{"compound": "PtGeSi", "space_group": "No. 129", "method": "optB86b-vdW", "V/N [Å³ per atom]": 17.5}
{"compound": "1T-PdSe₂", "system": "uniaxial strain ε = +1% along [0001]", "method": "OFR2", "V/N [Å³ per atom]": 19.8, "experiment": "unstrained PdSe2 (Pbca): volume = 21.20 Å³/atom (diffraction)"}
{"compound": "In₂Al₂NSb₃", "space_group": "No. 160", "method": "DFT-PBEsol", "V/N [Å³ per atom]": 26.5}
{"compound": "Mg₂Ni₉O₁₃", "space_group": "No. 12", "method": "r2SCAN+U", "V/N [Å³ per atom]": 9.2}
{"compound": "Mn₂GeSiAs₄", "space_group": "No. 82", "method": "DFT-PBEsol", "remark": "not the ground state", "V/N [Å³ per atom]": 22.1}
{"compound": "Ti₄ZnRh", "space_group": "No. 129", "system": "uniaxial strain ε = +0.75% along [110]", "method": "DFT-r2SCAN", "V/N [Å³ per atom]": 15.7}
{"compound": "Sr₂BiSbO₆", "space_group": "No. 12", "method": "DFT-PBEsol", "V/N [Å³ per atom]": 14.7}
{"compound": "Ag3Cd2In3Se8", "space_group": "P-4", "method": "r2SCAN+rVV10", "V/N [Å³ per atom]": 27.8}
{"compound": "Sc₃Ag₃Ge₂Si", "space_group": "No. 189", "method": "DFT-r2SCAN", "V/N [Å³ per atom]": 18.1}
{"compound": "MgLaMn₂Al", "space_group": "No. 119", "method": "DFT-HSE06", "remark": "doubtful: it relaxed to a cell whose proportions differ from the given one's by over 8%", "V/N [Å³ per atom]": 24.0}
{"compound": "AlAu₂Cu₉", "space_group": "No. 164", "method": "MS-B86bl", "V/N [Å³ per atom]": 12.7}
{"compound": "C₁₈H₂₄N₂O₄", "space_group": "No. 2", "method": "r2SCAN+D3(BJ)", "V/N [Å³ per atom]": 8.5, "experiment": "volume = 9.02 Å³/atom (93 K, diffraction)"}
{"compound": "Ti2W3B6", "space_group": "I41md", "method": "DFT-r2SCAN", "V/N [Å³ per atom]": 9.8}
{"compound": "ScZr₂NbC₄", "space_group": "No. 74", "method": "PET-OMAD-S (machine-learned potential)", "V/N [Å³ per atom]": 12.1}
{"compound": "Ta₃Ru₄", "space_group": "No. 2", "system": "non-spin-polarized", "method": "DFT-r2SCAN", "V/N [Å³ per atom]": 15.4}
{"compound": "Mg₃InN₃", "space_group": "No. 123", "method": "DFT-r2SCAN", "V/N [Å³ per atom]": 12.5}
{"compound": "γ-GaSe", "space_group": "No. 160", "system": "uniaxial strain ε = +1.6% along [11̄00]", "method": "HSE06+D3", "V/N [Å³ per atom]": 25.2, "experiment": "unstrained GaSe (P63/mmc): volume = 24.24 Å³/atom (diffraction)"}
{"compound": "La₈Sn₃Bi₃", "space_group": "No. 5", "method": "r2SCAN+rVV10", "V/N [Å³ per atom]": 33.8}
{"compound": "Ba3CdSi2", "space_group": "P21/c", "method": "DFT-HSE06", "V/N [Å³ per atom]": 39.9}
{"compound": "LaCeO₂", "space_group": "No. 166", "method": "DFT-r2SCAN", "V/N [Å³ per atom]": 16.4}
{"compound": "LiSnBr3", "space_group": "P21/m", "method": "DFT-PBEsol", "V/N [Å³ per atom]": 31.0}
{"compound": "layered antiperovskite Li7O2Br3", "space_group": "I4/mmm", "method": "DFT-r2SCAN", "V/N [Å³ per atom]": 13.9, "experiment": "volume = 14.66 Å³/atom (diffraction)"}
{"compound": "SnO₂", "space_group": "No. 122", "method": "r2SCAN+U", "V/N [Å³ per atom]": 22.3, "experiment": "SnO2 (P42/mnm): volume = 11.91 Å³/atom (diffraction)"}
{"compound": "Ti₂BTe", "space_group": "No. 166", "method": "DFT-PBEsol", "V/N [Å³ per atom]": 15.8}
{"compound": "C₆H₁₁Cl₃O₂", "space_group": "No. 4", "method": "r2SCAN+rVV10", "V/N [Å³ per atom]": 10.0, "experiment": "volume = 10.74 Å³/atom (293 K, diffraction)"}
{"compound": "Li2Ca3Al", "space_group": "P-3m1", "method": "DFT-r2SCAN", "V/N [Å³ per atom]": 28.9}
{"compound": "Pb₂(AsF₆)(HF₂)F₂", "space_group": "No. 2", "method": "r2SCAN+rVV10", "V/N [Å³ per atom]": 13.2}
{"compound": "IrV₂S₄", "space_group": "No. 12", "method": "DFT-r2SCAN", "V/N [Å³ per atom]": 16.3}
{"compound": "TiAu₆Zn", "space_group": "No. 123", "method": "SevenNet-l3i5 (machine-learned potential)", "V/N [Å³ per atom]": 17.5}
{"compound": "CaPd₆As", "space_group": "No. 225", "method": "DFT-r2SCAN", "V/N [Å³ per atom]": 15.9}
{"compound": "Cs2TaOBr5", "space_group": "I4mm", "system": "at 6 GPa", "method": "DFT-PBEsol", "V/N [Å³ per atom]": 26.1}
{"compound": "Al₅Ga₂P₆As", "space_group": "No. 160", "system": "P = 2 GPa", "method": "DFT-HSE06", "V/N [Å³ per atom]": 20.3}